Simulation summary

When a B-for-N substitution (B_{N}) (site 1 of 2) in hexagonal Cr2N (16.7% B-doped) is calculated with PBEsol+DMFT, the largest lasting moment of a d shell in the paramagnet is 0.472 μB and the largest instantaneous moment of a d shell is 2.054 μB.
We ran r²SCAN + spin-orbit coupling on holes in Sr3PN (Pm-3m) (remark: The undoped crystal's own electrons and holes change the coefficient by 10 μV/K or more up to 10¹⁸ per cm³ at 900 K, and the second set's often at heavier doping and lower temperature too. Those values hang on the gap, and on giving electrons and holes the same relaxation time. r2SCAN usually makes a gap too narrow. HSE06 gives these bands a gap of 1.29 eV) and found that its highest power factor over relaxation time (with a coefficient of at least 100 microvolt per K, 600 K) is 25 ×10¹⁰ W/(m K² s).
When AuYSrTe3 (Pnma, #62) is calculated with r²SCAN+rVV10, the band centre from the valence band top (filled shells, Te 5p) is -2.74 eV.
We ran HISS on Al7Lu2Mg (P-4m2, #115) and found that its calculated band gap is 0.00 eV.
We ran r2SCAN on Ga2Ca3Si3 (Cmcm, #63) and found that its nearest neighbours (Si–Si) is 2.31 Å, its nearest neighbours (Ga–Si) is 2.43 Å, its nearest neighbours (Ca–Ga) is 3.02 Å and its nearest neighbours (Ca–Si) is 3.06 Å.
When CrPdBa2O6 (P-3m1, #164) is calculated with r²SCAN + spin-orbit coupling, the orbital moments (spins along c, Pd) is 0.012 μB, the orbital moments (spins along c, Cr) is -0.012 μB, the orbital moments (spins along a, Pd) is 0.001 μB and the orbital moments (spins along a, Cr) is -0.024 μB.
We ran r²SCAN+rVV10 on Ca5Sb2Te2 (Cmce, #64) (at a temperature of 300 K) and found that its lattice thermal conductivity (a) is 1.2 W/(m K), its lattice thermal conductivity (b) is 0.95 W/(m K) and its lattice thermal conductivity (c) is 1.1 W/(m K).
When CdCePN (R-3m, #166) is calculated with r²SCAN shifted to the HSE06 gap, the calculated onset above band gap is 0.26 eV, the onset of direct absorption at 10 per μm is 1.75 eV, the direct absorption at 589 nm is 34 per μm and the efficiency of an ideal solar cell 0.5 μm thick by direct absorption is 25.6 %.
When Fe3MoTi4 (P4/mmm, #123) is calculated with r2SCAN, the interband ε2 (3 eV) is 29 and the interband ε2 (5 eV) is 11.
When Cu3Te2 (P21/m, #11) is calculated with r2SCAN, the resistivity times mean free path along worst axis is 45.1 ×10⁻¹⁶ Ω m².
When a missing O atom (v_{O}) in non-crystalline Ge0.3333O0.6667 (site-to-site average) is calculated with HSE06 (remark: this method missed its lab check; a learned potential made the glass; often inside a band), the vertical level above valence band (charge +1 to +2) is -0.01 eV, the vertical level below conduction band (charge +1 to +2) is 5.23 eV, the vertical level above valence band (charge 0 to +1) is -0.01 eV, the vertical level below conduction band (charge 0 to +1) is 5.23 eV, the vertical level above valence band (charge -1 to -2) is 6.33 eV and the vertical level below conduction band (charge -1 to -2) is -1.09 eV.
We ran r2SCAN on IrMg3La (P21/m, #11) and found that its absorption of a small sphere in water (400 to 700 nm) is 20 μm²/μm³ and its absorption of a small sphere in water (700 to 1350 nm) is 4.6 μm²/μm³.
We ran PBEsol on Zn2MgTe3 (Pmn21, #31) and found that its lowest optical phonon at the zone centre (negative if imaginary) is 32.94 cm⁻¹, its mean lattice thermal conductivity at 300 K is 9.258 W/(m K) and its mean lattice thermal conductivity at 300 K with a single isotope of each element is 9.517 W/(m K).
Experiment gives CrCuO2 (R-3m) a highest zone-centre phonon of 702.7 cm⁻¹ (3-layer polytype, powder, Raman). We ran LAK on CrCuO2 (R-3m, #166) (remark: without LO-TO splitting) and found that its highest zone-center phonon is 685 cm-1.
We ran r2SCAN on IrCoMn2 (P4/mmm, #123) and found that its shear modulus is 107 GPa and its Young's modulus is 264 GPa.
We ran r2SCAN on Ga3MgSc2 (Fmmm, #69) and found that its states at the Fermi level is 0.46 per eV per atom.
We ran r²SCAN with HSE06 band edges on a Mg-for-Pr substitution (Mg_{Pr}) in Pr2(HPO3)3·H2O (P21/c, #14) (Wyckoff 4e, x = 0.32, y = 0.08, z = 0.27) (remark: further charges may be stable) and found that its zero phonon line (electron capture at charge 0) is 5.67 eV, its relaxation energy (electron capture at charge 0) is 1.75 eV, its mean phonon energy (electron capture at charge 0) is 92 meV, its classical barrier to nonradiative capture (electron capture at charge 0) is 2.19 eV, its emission peak if radiative (electron capture at charge 0) is 3.92 eV and its emission width at 300 K (electron capture at charge 0) is 0.97 eV.
When cubic CaSe(100) with a trigonal La2O2S(0001) overlayer is calculated with r²SCAN+rVV10 with HSE06 band edges, the valence offset (film less substrate) is -1.24 eV and the conduction offset (film less substrate) is 0.00114 eV.
When holes in Hg2ZnS3 (P3m1) is calculated with r²SCAN + spin-orbit coupling (remark: The undoped crystal's own electrons and holes change the coefficient by 10 μV/K or more up to 10¹⁹ per cm³ at 600 K and up to 10¹⁹ at 900 K, and the second set's often at heavier doping and lower temperature too. Those values, of which some even have their sign reversed, hang on the gap, and on giving electrons and holes the same relaxation time. r2SCAN usually makes a gap too narrow. HSE06 gives these bands a gap of 0.97 eV), the Seebeck coefficient at 600 K (doping 1e+19 per cm³) is 416 μV/K, the Seebeck coefficient at 600 K (doping 1e+20 per cm³) is 247 μV/K and the Seebeck coefficient at 600 K (doping 1e+21 per cm³) is 84 μV/K.
We ran r2SCAN on Li2GeAs2 (P21/c) and found that its electron mass (at 19° from the normal to the ab plane) is 0.33 m_e, its electron mass (at 19° from a) is 1.3 m_e and its electron mass (along b) is 2.0 m_e.
When K2PmErTe4 (P2/m) is calculated with r²SCAN+rVV10, the mean Bader basin volume (K) is 22.2 Å³, the mean Bader basin volume (Pm) is 20.6 Å³, the mean Bader basin volume (Er) is 17.3 Å³ and the mean Bader basin volume (Te) is 50.1 Å³.
When MnZn2 (P6/mmm) is calculated with r2SCAN, the electrons per atom (filled shells, Mn 3d) is 5.7, the band centre from the Fermi level (filled shells, Mn 3d) is -3.14 eV, the electrons per atom (filled shells, Zn 3d) is 10 and the band centre from the Fermi level (filled shells, Zn 3d) is -7.77 eV.
When Ga3Pt4ZrLa2 (P-4m2, #115) is calculated with r2SCAN, the calculated band gap with spin-orbit coupling is 0.00 eV.
Experimentally, AlCuGeS4 (tetragonal) has a density of 3.4 g/cm³ (calculated from lattice parameters, X-ray). We ran r²SCAN+D4 on AlCuGeS4 (I-4, #82) and found that its density is 3.50 g/cm³ and its energy above competing phases is -3 meV/atom.